| compound | space group | system | functional | remark | result | observed |
|---|---|---|---|---|---|---|
| Cu₂MgO₄ | Imma, No. 74 | - | r²SCAN+U | - | mass per unit volume 5.13 g/cc; decomposition energy (negative if stable) 170 meV/atom; electronic DOS g(EF) 0.14 per eV per atom | - |
| Ta2Au3 | I4/mmm | - | PET-MAD-S 1.6 (machine-learned potential) | - | bulk modulus B0 163 GPa | - |
| MnNpBr6 | R-3 | - | r²SCAN+U+rVV10 shifted to the HSE06 gap | - | static refractive index n(0) 2.07; electronic contribution to the dielectric constant 4.29; refractive index at 589 nm 2.20; double refraction at long wavelengths 0.020; double refraction for 589 nm light 0.034; direct optical absorption onset E_onset at 1 μm⁻¹ 2.56 eV | - |
| Zr₆AgBi | Fmmm, No. 69 | - | r2SCAN | - | Im ε_inter at ħω = 0.5 eV 66; Im ε_inter at ħω = 0.75 eV 43; Im ε_inter at ħω = 1 eV 40; Im ε_inter at ħω = 1.25 eV 31; Im ε_inter at ħω = 1.5 eV 26; Im ε_inter at ħω = 2 eV 21 | - |
| orthorhombic potassium manganese fluoride | Pnma, No. 62 | - | r²SCAN+U | - | formation energy per atom -3.04 eV/atom | - |
| tetragonal rutile vanadium dioxide | - | under uniaxial strain of +1.5% in the [110] direction, other dimensions fixed | r2SCAN | - | mean distance to the closest neighbouring atom 1.917 Å; d_min(O–first shell) 1.911 Å; maximum first-shell bond length around oxygen 1.965 Å | - |
| MoGa₂Al | I4/mmm, No. 139 | - | r²SCAN+SOC | - | D(E) averaged from about 0.2 eV below to about 0.2 eV above EF 0.734 states/eV per atom; Fermi-surface average of vF 3.479 10⁵ m/s | - |
| ZnCd₂Se₃ | I2₁2₁2₁, No. 24 | - | HISS | - | computed bandgap 1.39 eV | ZnCd2Se3 (alloy, P63mc): band gap = 1.99 eV (295 K, photoluminescence) |
| Rh2NbIn | Fm-3m | - | r2SCAN | - | Im ε_inter at ħω = 3 eV 33; Im ε_inter at ħω = 5 eV 10 | - |
| NaPrBiScO₆ | Pc, No. 7 | - | r2SCAN | - | bulk modulus B0 137 GPa | - |
| La₆FeSn₂ | Fm-3m, No. 225 | - | r2SCAN | - | electronic density of states at the Fermi level N(EF) 0.66 per eV per atom | - |
| RbMnUTe₅ | Pmma, No. 51 | - | r²SCAN+rVV10 | - | abs(m_spin) on Mn (SOC) 3.88 Bohr magnetons; abs(m_spin) on U (SOC) 1.99 Bohr magnetons | - |
| ordered Zr₀.₅Ti₀.₅GeO₄ | I-4, No. 82 | +2.4% (001) biaxial strain, out-of-plane dimension fixed | optB88-vdW | - | reciprocal of the direction-averaged inverse hole effective mass 1.028 m_0 | - |
| Mg₁₆ZrAl₁₂ | R3m, No. 160 | - | r2SCAN | - | volume 19.5 Å³/atom | - |
| c-BN (110)/cubic Y₂O₃ (110) interface | - | - | r²SCAN+rVV10 | - | ideal work of separation (W_sep) 1.88 J m⁻²; shortest nearest-neighbor distance across the interface 1.47 Å; interface dipole potential step ΔV 3.14 eV | - |
| K₃La₂YS₆ | C2/m, No. 12 | - | HSE06 | - | computed smallest direct gap 3.63 eV; computed Eg^SOC 3.38 eV | - |
| Co₂AlSi₂ | P-3m1, No. 164 | dilute Si-site B | r2SCAN | with a chemical potential of -0.2 eV for the replaced atom | solution energy relative to the elemental solute 1.98 eV | - |
| Y₃Co₇B₂ | R-3m, No. 166 | - | r2SCAN | - | formation energy per atom -0.22 eV/atom | - |
| L10 VPt | - | - | r2SCAN | - | electronic density of states at the Fermi level N(EF) 0.64 per eV per atom | - |
| RbNa₂As | Pmmn, No. 59 | - | r²SCAN+rVV10 shifted to the HSE06 gap | - | computed optical absorption onset relative to Eg 0.20 eV; direct optical absorption onset E_onset at 10 μm⁻¹ 1.95 eV; direct absorption coefficient at 589 nm 12 per μm; η_max of an ideal 0.5 μm thick solar cell (direct transitions only) 17.9 % | - |
| SrLa₂P | R3m, No. 160 | - | r²SCAN+rVV10 | - | electron population outside the atomic regions per formula unit 0.25 | - |
| Ag2AlBS4 | I-4 | - | r2SCAN | - | mn* parallel to the (001) plane 0.27 m_0; electron effective mass along c 0.28 m_0 | - |
| Tl₂MnBr₄ | P2₁/m, No. 11 | - | r²SCAN+U+rVV10 | - | E_above_hull 49 meV/atom; mass per unit volume 5.64 g/cc; formation enthalpy with spin-orbit coupling -0.999 eV/atom | - |
| Nd₂MoC₂ | P4₂/mnm, No. 136 | - | r2SCAN | - | average Bader volume of Nd 20.6 Å^3; average Bader volume of Mo 17.6 Å^3; average Bader volume of C 14.6 Å^3 | - |
| Hf₃TaRh₂ | P4/mmm, No. 123 | - | r2SCAN | - | volume 18.0 Å³/atom | - |
| stannite copper zinc germanium sulfide | I-42m, No. 121 | - | HSE06 | - | computed smallest direct gap 1.70 eV; mass per unit volume 4.32 g/cc; decomposition energy (negative if stable) 6 meV/atom | band gap = 2.25 eV (stannite, 300 K, direct), density = 4.354 g/cm³ (stannite, 300 K, X-ray) |
| Ba₂SrIn₂ | P4/mbm, No. 127 | - | r2SCAN | - | formation energy per atom -0.43 eV/atom | - |
| gallium tantalate (GaTaO₄) | Cmmm, No. 65 | - | r2SCAN | - | ratio of bulk modulus to shear modulus 1.98; speed of longitudinal sound waves 6.76 km s⁻¹; shear wave velocity 3.71 km s⁻¹; vm 4.14 km s⁻¹; θD 556 K; minimum phonon thermal conductivity 1.6 W/mK | - |
| SrIn6 | P4/nbm | - | r2SCAN | metallic, and in good metals electrons carry most of the heat | ratio of bulk modulus to shear modulus 2.52; speed of longitudinal sound waves 3.03 km s⁻¹; shear wave velocity 1.54 km s⁻¹; vm 1.73 km s⁻¹; θD 169 K; minimum phonon thermal conductivity 0.37 W/mK | - |
| LaScNi₄Ga₂ | P-6m2, No. 187 | - | r2SCAN | - | dip position in the reflection spectrum 650 nm; minimum reflectance of the dip 49 % | - |
| NiMn2O6 | C2/m | - | r²SCAN+U+rVV10 | - | elastic stiffness constant C46 -5.4 GPa | - |
| Ba₂SrAlO | P4/mmm, No. 123 | - | PBEsol | - | bulk modulus B0 38 GPa | - |